{"formula": "YCuIn", "sg": "P6̄2m, hexagonal", "xc": "LDA", "volume [Å³ per atom]": 19.5}
{"formula": "NSe", "sg": "C2/c", "xc": "rVV10", "volume [Å³ per atom]": 18.7}
{"formula": "Ti₄CdAu", "sg": "Pmmn, orthorhombic", "case": "2/2 SL", "xc": "r²SCAN", "volume [Å³ per atom]": 17.5}
{"formula": "stibiocolumbite (NbSbO₄)", "measured": "volume = 13.47 Å³/atom (diffraction)", "xc": "r²SCAN", "volume [Å³ per atom]": 13.6}
{"formula": "Mg₂TiGeSe₆", "sg": "R3, rhombohedral", "xc": "HSE", "volume [Å³ per atom]": 22.4}
{"formula": "cesium nitrate", "sg": "Pmmn, orthorhombic", "case": "+2% (100) biaxial strain", "measured": "unstrained CsNO3 (P31): volume = 17.70 Å³/atom (diffraction)", "xc": "SOGGA", "volume [Å³ per atom]": 17.6}
{"formula": "PtRh2Cu", "sg": "Cmmm", "xc": "r²SCAN", "volume [Å³ per atom]": 13.7}
{"formula": "La₂Y₃Pd₂", "sg": "P1̄, triclinic", "xc": "PET-OMat-S (machine-learned potential)", "volume [Å³ per atom]": 28.5}
{"formula": "sodalite-type strontium sulfoaluminate", "sg": "I4̄3m, cubic", "measured": "volume = 15.38 Å³/atom (diffraction)", "xc": "r²SCAN", "volume [Å³ per atom]": 15.8}
{"formula": "Nb₃Ru₂Ir", "sg": "Cmmm, orthorhombic", "xc": "r²SCAN", "volume [Å³ per atom]": 15.8}
{"formula": "Cd₂ZnS₂Se", "sg": "P3m1, trigonal", "xc": "LDA", "volume [Å³ per atom]": 23.4}
{"formula": "Cs₂ZnSF₂", "sg": "Pnma, orthorhombic", "xc": "HSE", "volume [Å³ per atom]": 26.1}